At the DFT-HSE06 level, monoclinic CaGe2O10SrTi2 [P2_1] shows a calculated band gap of 4.5 eV.
According to HSE12s, a (001) thin film of AgFe2Pd6 (about 8 Å thick (on the ordered crystal's own axes), with Ni for the outermost Fe) has a calculated band gap of 0.0 eV.
At the an optimally tuned hybrid with spin-orbit coupling level, wurtz-stannite AgCd2GaS4 shows a calculated band gap of 2.7 eV. Experimentally, AgCd2GaS4 (Pmn21) has a band gap of 2.28 eV (single crystal, 297 K, optical absorption edge).
According to PBEsol+DMFT, tetragonal LaNiO2 [P4/mmm] has a calculated band gap of 0.0 eV.
At the DFT-HSE06 level, AgCuZnSnSe4 [I-4] shows a calculated band gap of 0.9 eV. In experiments on AgCuZnSnSe4 (alloy, I-4), the band gap is 1.12 eV (film).
According to DFT-HSE06, orthorhombic Cu3SSe2 [Cmcm] has a calculated band gap of 0.0 eV.
At the DFT-HSE06 level, rhombohedral As7Ga5In2 [R3m] shows a calculated band gap of 0.7 eV.
According to DFT-HSE06, β-KrF2 [P42/mnm] has a calculated band gap of 4.8 eV.